Experimental results

## Na2Si3H2O8 (P21/c, 60 atoms per cell, diffraction)
Experimental results
volume of the conventional unit cell: 739.4 Å³

## GaFe (R-3m, hexagonal axes, Z = 39, powder diffraction refinement)
Experimental results
volume of the conventional unit cell: 1040 Å³